Simulation summary

formula & space group & system & functional & remark & result & measured \\
\hline
(10-11) Ni2AuSn4 surface & R-3m & terminated by Sn over Sn and Ni & DFT (r2SCAN) & - & work function 4.49 eV & - \\
beta-silicon nitride & - & complex formed by Al incorporated on the Si sublattice and B incorporated on the Si sublattice & PBE0 & - & binding energy Eb (> 0 is attractive) for Al_Si^0 + B_Si^0 -> (Al_Si-B_Si)^0 0.85 eV; binding energy Eb (> 0 is attractive) for Al_Si^- + B_Si^0 -> (Al_Si-B_Si)^- 0.39 eV; binding energy Eb (> 0 is attractive) for Al_Si^- + B_Si^- -> (Al_Si-B_Si)^2- -0.56 eV & - \\
Pd7Cu5 & C2/m & - & DFT (r2SCAN) & - & volume per atom 13.6 Å3/atom & - \\
amorphous Zr81Y19 oxide & - & - & r2SCAN+rVV10 & a learned potential made the glass & optical dielectric constant 4.53; relative permittivity εr (static) 23.4 & - \\
barium hexafluorosilicate & R-3m & uniaxial strain ε = +3% along [0001] & MS0 & - & volume per atom 13.4 Å3/atom & unstrained BaSiF6 (R-3m): volume 13.08 Å³/atom (diffraction) \\
NaNb2O4(PO4) & P212121 & - & DFT (r2SCAN) & - & shortest P–O distance 1.53 Å; shortest Nb–O distance 1.81 Å; shortest Na–O distance 2.35 Å & - \\
SrIrSn2 & P2_1/m & - & DFT (r2SCAN) & - & absorption cross section per unit volume of a small sphere in water from 400 to 700 nm 23 μm²/μm³; absorption cross section per unit volume of a small sphere in water from 700 to 1350 nm 8.5 μm²/μm³ & - \\
(100) Y4SnTe3 surface & I4/mmm & terminated by Y4SnTe3 over Y4SnTe3 & r2SCAN+rVV10 & - & work function 3.19 eV & - \\